Computed values

PdCoO2 delafossite by HISS => mean density of states in a window of roughly ±0.2 eV centred on EF 0.066 states/eV per atom
Nb2IrAl3, (10-10) film, about 9 Å thick (on the ordered crystal's own axes) by r2SCAN meta-GGA => mean density of states in a window of roughly ±0.2 eV centred on EF 0.462 states/eV per atom
In4BSb5 in Imm2, +1% biaxial strain parallel to (001), zero out-of-plane strain by HSE03 => mean density of states in a window of roughly ±0.2 eV centred on EF 0.016 states/eV per atom, strain-induced change in total energy 2.056 meV atom⁻¹, average in-plane stress (tensile positive) 1.036 GPa
Au2AgPdIn2 in C2 by DFT-LDA (remark: doubtful: the cells may differ in a second way, such as a distortion that only some of them made, so their differences needn't come from the stated change) => mean density of states in a window of roughly ±0.2 eV centred on EF 0.306 states/eV per atom
Zr2Ti3N5 (zirconium titanium nitride) in Immm, (0 1 0) surface plane, thickness t = 4.4 Å by r2SCAN+SOC (remark: doubtful) => mean density of states in a window of roughly ±0.2 eV centred on EF 0.487 states/eV per atom
neodymium copper oxide in I4/mmm by PBEsol+SOC => mean density of states in a window of roughly ±0.2 eV centred on EF 1.405 states/eV per atom, maximum site-projected spin moment 2.669 μB, maximum on-site orbital magnetic moment (absolute value) 2.169 μB; vs lab value: ordered moment 1.3 μB (for Nd, roughly, at 0.4 K, by neutron scattering, on a single crystal)
LuNiSiN in P4/nmm by r2SCAN meta-GGA => mean density of states in a window of roughly ±0.2 eV centred on EF 0.326 states/eV per atom, G_Hill 84.13 GPa, Hill Young's modulus EH 216.6 GPa, c11 220.9 GPa, c12 130.2 GPa, c13 126.3 GPa
Ag-In-Sn-Bi compound Ag3InSnBi in R3, +3% [0001]/[1-100] shear strain by r2SCAN meta-GGA => mean density of states in a window of roughly ±0.2 eV centred on EF 0.344 states/eV per atom